Calculations on Ba2RhAuZn6 (space group Fm-3m) with r2SCAN meta-GGA yield a L* value of 73, an a* (CIELAB colour) of 2, a colour coordinate b* of -11 and a C*ab of 11.
With GGA-PBEsol, we obtain for KRbLaYTeS3 (space group Pm) a low-frequency dielectric constant of 13.4.
Calculations on LaAuAl4Si2 (space group R-3m) with r2SCAN meta-GGA yield an electronic density of states at the Fermi level N(EF) of 0.22 per eV per atom.
Calculations on Cs2S2 (space group P41212) with HSE06 hybrid DFT yield a calculated min. direct gap of 3.21 eV and a calculated band-gap energy (incl. SOC) of 3.15 eV.
With r2SCAN meta-GGA, we obtain for ReTeS (space group F-43m) an EFG tensor eigenvalue Vzz for S of -7.18 ×10²¹ V/m², an electric field gradient asymmetry η at the sulfur nucleus of 0.00, a S NQCC (absolute value) of 12.1 MHz and a frequency of the uppermost S NQR line of 6.03 MHz.
With r2SCAN meta-GGA, we obtain for V4Co5As5 (space group I-4) (remark: signs depend on the cell's orientation) a piezoelectric coefficient e14 of 0.76 C m⁻², a piezoelectric coefficient e15 of -0.55 C m⁻², a piezoelectric coefficient e31 of -0.48 C m⁻² and a piezoelectric coefficient e36 of 0.71 C m⁻².
With mBEEF, we obtain for ZrVSi2O7 (space group C2) (spins alternating (010) planes) a magnetization M of 0.00 Bohr magnetons per atom.
Calculations on YBiHfO5 (space group Pbca) with r2SCAN+rVV10 yield a volume of 14.2 Å^3/atom.
Calculations on the Ca3Mg2Cu2As4 (0001) surface (space group P-3m1) (Mg termination above As, from the bulk band edges) with HSE06 hybrid DFT yield a surface IP of 2.72 eV.
With r2SCAN meta-GGA, we obtain for Be3TeO6 (space group R-3) a bulk modulus B of 84 GPa.
With HSE06 + SOC, we obtain for the Ge/ZnxMg1−xS (x = 0.1875) heterojunction on a (110) Ge substrate (remark: this method failed a lab check: barrier for electrons) a conduction band discontinuity ΔEc (positive if higher in Zn0.1875Mg0.8125S) of 0.400 eV.
With r2SCAN meta-GGA, we obtain for CaRuAsF (space group P4/nmm) a volume of 16.6 Å^3/atom.
Calculations on Na2Co(SO4)2·4H2O (space group P21/c) with HSE06 hybrid DFT yield a maximum absolute site-projected moment within Co spheres of 2.66 Bohr magnetons.
Calculations on Cs3NaNp2S6 (space group C2/m) with r2SCAN+rVV10 shifted to the HSE06 gap yield a RI (λ = 589 nm, ⊥ ab plane) of 2.17, an index of refraction along b at a wavelength of 589 nm of 2.30 and a na(589 nm) of 2.36.
With r2SCAN meta-GGA, we obtain for orthorhombic SrNbO3 a ρλ figure of merit along the worst transport axis of 15.0 ×10⁻¹⁶ Ω m².
With r2SCANh, we obtain for RbAg3Te2 (space group C2/m) a volume of 29.1 Å^3/atom. Measurements on it find a volume of 28.47 Å³/atom (diffraction).
With HSE06 hybrid DFT, we obtain for PbHfO4 (space group P2/c) a calculated VBM–CBM gap of 3.12 eV.
Calculations on the Rb2CrF5 (101) surface (space group Pnma) (Rb termination above 2 F) with r2SCAN+U yield a Cr magnetic moment (topmost sites, within atomic spheres) of 2.34 Bohr magnetons.
With r2SCAN meta-GGA, we obtain for Hf2RhGa2 (space group C2/m) a hafnium 5d density of states at the Fermi energy per eV per hafnium atom of 0.71, a rhodium 4d density of states at the Fermi energy per eV per rhodium atom of 0.34, a gallium 4s density of states at the Fermi energy per eV per gallium atom of 0.019 and a gallium 4p density of states at the Fermi energy per eV per gallium atom of 0.22.
Calculations on Cl replacing S in Al2SSe2 (space group I41md) (1 in 6) with HSE06 hybrid DFT yield a calculated energy gap between occupied and unoccupied states of 0.000 eV.
Calculations on SrLa5Zn4 (space group P4/mmm) with r2SCAN meta-GGA yield a shear modulus of elasticity of 19.4 GPa, a Young modulus of 48.8 GPa, a Poisson coefficient of 0.26, a density ρ of 5.69 g/cm3, a hydrostatic bulk modulus of 33.6 GPa and a Ranganathan–Ostoja-Starzewski anisotropy index of 0.34.
Calculations on K2SnS2 (space group P21/c) with r2SCAN+rVV10 yield a nearest-neighbour bond length d(Sn–S) of 2.55 Å and a nearest-neighbour bond length d(K–S) of 3.13 Å.
Calculations on Ba2AgGaS4 (space group P21/c) with r2SCAN+rVV10 yield a formation energy relative to the convex hull of 0.0 meV atom⁻¹, an E_coh of 4.46 eV/atom and a density ρ of 4.73 g/cm3.
With r2SCAN+rVV10, we obtain for Mg3CdPo4 (space group I-42m) a magnetization M of 0.00 Bohr magnetons per atom.
Calculations on C8H19N3O2SSn2 (space group P-1) with r2SCAN+rVV10 yield a nearest-neighbour bond length d(H–C) of 1.08 Å, a nearest-neighbour bond length d(N–C) of 1.31 Å, a nearest-neighbour bond length d(C–O) of 1.41 Å, a nearest-neighbour bond length d(C–S) of 1.69 Å and a nearest-neighbour bond length d(Sn–O) of 2.03 Å.
With r2SCAN+U, we obtain for NiV2O4(SeO3)2 (space group P-1) an antiferromagnetic ordering temperature of 5.5 K, a mean-field critical temperature of 7.7 K, a Curie–Weiss temperature of -3.8 K, a width of the magnon spectrum of 2.5 meV, a maximum magnon propagation speed of 1.3 km s⁻¹ and a lowest magnon velocity of 0.50 km s⁻¹.
With r2SCAN meta-GGA, we obtain for LiSr2Fe2N3 (space group C2/c) (at 300 K) a phonon frequency below which 50% of the heat is carried of 69 1/cm and a phonon frequency below which 90% of the heat is carried of 159 1/cm.
Calculations on Zn(NH3)CO3 (space group Pna21) with r2SCAN+rVV10 yield a gravimetric heat capacity at constant volume (298 K) of 0.808 J g⁻¹ K⁻¹.
Calculations on MnAlCr4S8 (space group F-43m) (at 600 K) with r2SCAN meta-GGA yield a median mean free path (MFP) of heat-conducting phonons of 52 nm, a median heat-carrier speed of 3.2 km s⁻¹ and a median heat-carrier lifetime of 14 ps.
Calculations on O replacing F in α-trilithium hexafluoroaluminate (site 4a at 0.01 0.41 0.66, in the growth that favours it most) with r2SCAN with HSE06 band edges yield a charge-state +1 formation energy (EF at the VB maximum) of 0.01 eV, a charge-state 0 formation energy (EF at the VB maximum) of 2.02 eV and a charge-state -1 formation energy (EF at the VB maximum) of 6.51 eV.
Calculations on Zr2Co2Ag (space group P4/mbm) with r2SCAN meta-GGA yield a max. atomic-sphere spin moment ms of 1.31 Bohr magnetons, an avg. spin splitting (VBM − 1 eV to VBM) of 0.064 eV, a mean spin splitting ⟨ΔEs⟩ of the empty bands (lowest 1 eV) of 0.067 eV, a maximum current spin polarization of 37 % and an E(best non-AM order) − E(best AM order) of 17 meV per magnetic atom.
Calculations on SrSiH6 (space group R-3m) with r2SCAN shifted to the HSE06 gap yield a photon energy hν at the 1 per micron onset of direct absorption of 3.95 eV, a calculated absorption onset relative to the band gap of 1.02 eV, a photon energy hν at the 10 per micron onset of direct absorption of 4.97 eV, a coefficient of direct absorption for 589 nm light of 0.00 per μm and a photovoltaic efficiency limit of a 0.5 μm film from direct optical transitions of 0.0 %.